First-principles data

PET-OMAD-S (machine-learned potential) run on rock salt tantalum(IV) carbide, P = 4 GPa finished: vL (polycrystal) = 6.022 km/s, isotropic aggregate VS = 3.290 km/s, elastic Debye temperature θD = 494.1 K [experimental value: TaC (NaCl type, Fm-3m) at ambient pressure: Debye temperature 459 K (298 K, diffraction, X-ray Debye-Waller factors)]
DFT-r2SCAN run on hcp scandium (P6₃/mmc, No. 194) finished: volume per atom = 24.9 Å^3/atom [experimental value: volume 24.97 Å³/atom (diffraction)]
DFT-r2SCAN run on calcium difluoride (CaF₂) (Fm3̄m, No. 225) finished: volume per atom = 13.4 Å^3/atom [experimental value: volume 13.59 Å³/atom (diffraction)]
DFT-PBEsol run on B₂NP (Pmc2₁, No. 26) finished: mh* (harmonic average over directions) = 0.268 m0, G_Hill = 217.4 GPa, VRH Young's modulus = 498.7 GPa, Poisson's ratio (Voigt–Reuss–Hill average) = 0.147, theoretical Vickers hardness (Hv, empirical model) = 32.82 GPa